Computed values

At the MACE-MPA-0 (machine-learned potential) level, BaGaAlSe₄ (space group P4/nbm, #125) (-1.5% biaxial strain parallel to (001)) (remark: without LO-TO splitting) shows a highest zone-center phonon of 369 cm-1.

Experimentally, unstrained AlSb (F-43m) has a highest zone-centre phonon of 319 cm⁻¹ (infrared reststrahlen reflectivity). At the optB88-vdW level, aluminum antimonide (space group F4̄3m, #216) ([110], [001] shear strain component = +2.25%) (remark: without LO-TO splitting) shows a highest zone-center phonon of 310 cm-1.

At the DFT-HSE06 level, BaAsF (space group Cmcm, #63) (-2% biaxial strain parallel to (001)) (remark: without LO-TO splitting) shows a highest zone-center phonon of 258 cm-1.

According to DFT-PBEsol, Sr3InO (space group Pm-3m) (remark: without LO-TO splitting) has a highest zone-center phonon of 223 cm-1.

According to DFT-r2SCAN, gallium orthoarsenate (space group C222₁, #20) (remark: without LO-TO splitting) has a highest zone-center phonon of 961 cm-1.

At the DFT (LDA) level, LaAg₂Al₂ (space group I4/mmm, #139) (under 6 GPa) (remark: without LO-TO splitting) shows a highest zone-center phonon of 391 cm-1.

At the DFT-HSE06 level, Ca₂TaIr₄Si₃ (space group P4̄m2, #115) (remark: without LO-TO splitting) shows a highest zone-center phonon of 431 cm-1.

At the DFT-r2SCAN level, RbF·H₂O (space group Pnma, #62) (remark: without LO-TO splitting) shows a highest zone-center phonon of 3328 cm-1.

According to DFT-r2SCAN, ordered Mg₀.₅Zn₀.₅WN₂ (space group P3̄m1, #164) (remark: without LO-TO splitting) has a highest zone-center phonon of 787 cm-1.

At the DFT-PBEsol level, ordered Ba₀.₅Sr₀.₅Te (space group R3̄m, #166) (+3% [112̄0] uniaxial strain) (remark: without LO-TO splitting) shows a highest zone-center phonon of 131 cm-1.

According to PET-MAD-S 1.6+D3(BJ) (machine-learned potential), K₂CaCl₄ (space group I4/mmm, #139) (remark: without LO-TO splitting) has a highest zone-center phonon of 331 cm-1.

According to DFT-PBEsol, WGe (space group P4/nmm) (remark: without LO-TO splitting) has a highest zone-center phonon of 230 cm-1.

At the GAM level, calcium trisulfide (space group Aea2, #41) (-2.25% biaxial strain parallel to (001)) (remark: without LO-TO splitting) shows a highest zone-center phonon of 542 cm-1.

According to DFT-r2SCAN, olivine-type magnesium thioaluminate (remark: without LO-TO splitting) has a highest zone-center phonon of 507 cm-1.

At the DFT-r2SCAN level, B2 RuGa (space group Pm-3m) (remark: without LO-TO splitting) shows a highest zone-center phonon of 220 cm-1.

According to SevenNet-l3i5 (machine-learned potential), GdFe₂Si₂ (space group I4/mmm, #139) (in the LaFe₂Si₂ lattice) (remark: without LO-TO splitting) has a highest zone-center phonon of 374 cm-1.